TiPtSi [P63mc] was studied in r²SCAN, where its formation energy equals -1.00 eV per atom.
Within r²SCAN, Mg5NiPd4 [P4/mmm] is found to have a formation energy of -0.59 eV per atom.
Al3Si4Sb3 [P2_1] was studied in r2SCAN+rVV10, where its formation energy equals -0.09 eV per atom.
TiNb2Ru3 [P4/mmm] was studied in HSE06 (remark: doubtful: it includes the strain energy of another functional's geometry), where its formation energy equals -0.54 eV per atom.
Within r²SCAN, Ba2Au6ZnBi [C2/m] is found to have a formation energy of -0.50 eV per atom.
SrAg9Al2 [I4_1/amd] was studied in r²SCAN, where its formation energy equals -0.12 eV per atom.
Within r²SCAN, AgP3O8 [C2/m] is found to have a formation energy of -1.91 eV per atom.
RhPd4Al5 [P4/mmm] was studied in r²SCAN, where its formation energy equals -0.94 eV per atom.
Within r²SCAN, Na2CuMgCl5 [Cmc21] is found to have a formation energy of -1.75 eV per atom.
MnPuF6·3H2O [Cc] was studied in r2SCAN+U, where its formation energy equals -2.26 eV per atom.
As measured, FeB (Pnma) has a formation enthalpy of -71.2 kJ/mol, or -0.369 eV/atom (powder, 298 K). Within MS2, beta-FeB [Pnma] is found to have a formation energy of -0.26 eV per atom.
ordered Al2In0.5Ga0.5N [P-6m2] was studied in LDA (remark: doubtful: it includes the strain energy of another functional's geometry), where its formation energy equals -0.53 eV per atom.